PET-OMAD-S (machine-learned potential) run on In₂PAs (Pmn2₁) finished: isotropic average of the lattice thermal conductivity tensor at 300 K = 26.27 W/(m·K), isotopically pure lattice thermal conductivity κ_pure at 300 K, averaged over x, y and z = 26.34 W/(m·K)
PET-OMat-S+D3(BJ) (machine-learned potential) run on chalcopyrite ZnSnP₂ finished: isotropic average of the lattice thermal conductivity tensor at 300 K = 39.47 W/(m·K), phonon thermal conductivity κph in the plane normal to c at 300 K = 39.04 W/(m·K), c-axis κ_lat at 300 K = 40.33 W/(m·K), isotopically pure lattice thermal conductivity κ_pure at 300 K, averaged over x, y and z = 45.58 W/(m·K); vs measured: thermal conductivity 4.2 W/(m K) (polycrystal, 300 K, flash thermal diffusivity)